HSE06 predicts that orthorhombic Ca2Ge has a calculated smallest direct band-gap energy Eg,dir of 0.74 eV and a calculated electronic band gap Eg with SOC included of 0.74 eV.
r2SCAN+rVV10 predicts that KLiInBr3 in P2_1/m has a calculated smallest direct band-gap energy Eg,dir of 3.38 eV.
HSE06 predicts that C16H12CdN10O6 in P-1 has a calculated smallest direct band-gap energy Eg,dir of 3.16 eV and a calculated electronic band gap Eg with SOC included of 3.10 eV.
HSE06 gives SrCePuN3 in P21/m a calculated smallest direct band-gap energy Eg,dir of 0.94 eV.
HSE06 predicts that AgCrSnSe4 in Imma has a calculated smallest direct band-gap energy Eg,dir of 0.64 eV and a calculated electronic band gap Eg with SOC included of 0.56 eV.
In the lab, PbO (P4/nmm) shows a smallest direct gap of 2.84 eV (300 K, optical absorption). HSE06 predicts that PbO in Cmcm has a calculated smallest direct band-gap energy Eg,dir of 2.32 eV.
HSE06 predicts that Tl2PuI4Br2 in C2/m has a calculated smallest direct band-gap energy Eg,dir of 1.50 eV.
HSE06 predicts that GaCr5S8 in Cm has a calculated smallest direct band-gap energy Eg,dir of 2.22 eV.
r2SCAN+rVV10 predicts that GeO in Pmn2_1 has a calculated smallest direct band-gap energy Eg,dir of 2.08 eV.
B3LYP predicts that neighborite (NaMgF3) has a calculated smallest direct band-gap energy Eg,dir of 9.41 eV.
HSE06 predicts that Sr2Al2TiGeO6(BO3)2 in P-3 has a calculated smallest direct band-gap energy Eg,dir of 4.42 eV.
HSE06 gives Ca3Ta2O8 in I4_1/a a calculated smallest direct band-gap energy Eg,dir of 5.89 eV, a density of 5.91 g/cm^3 and a formation energy with respect to competing phases of 19 meV per atom.
HSE06 predicts that Fr2Te in Fm-3m has a calculated smallest direct band-gap energy Eg,dir of 2.66 eV, a calculated electronic band gap Eg with SOC included of 2.01 eV and a calculated minimum direct band gap with spin-orbit coupling of 2.43 eV.
r2SCAN+rVV10 predicts that C13H10IN3O7 in P-1 has a calculated smallest direct band-gap energy Eg,dir of 1.97 eV and a calculated electronic band gap Eg with SOC included of 1.90 eV.
In the lab, GaTe (C2/m) shows a band gap of 1.66 eV (monoclinic layered, photoluminescence) and a band gap of 1.8 eV (layered, 0 K). GW (G0W0 from r2SCAN) predicts that monoclinic GaTe has a calculated smallest direct band-gap energy Eg,dir of 1.95 eV, a quasiparticle weight at the valence band maximum of 0.78, a Z_CBM of 0.79, a calculated electronic band gap Eg with SOC included of 1.88 eV and a calculated minimum direct band gap with spin-orbit coupling of 1.90 eV.
HSE06 predicts that (C4H4N2)(C6H2O2F4) in P-1 has a calculated smallest direct band-gap energy Eg,dir of 3.21 eV and a calculated electronic band gap Eg with SOC included of 2.86 eV.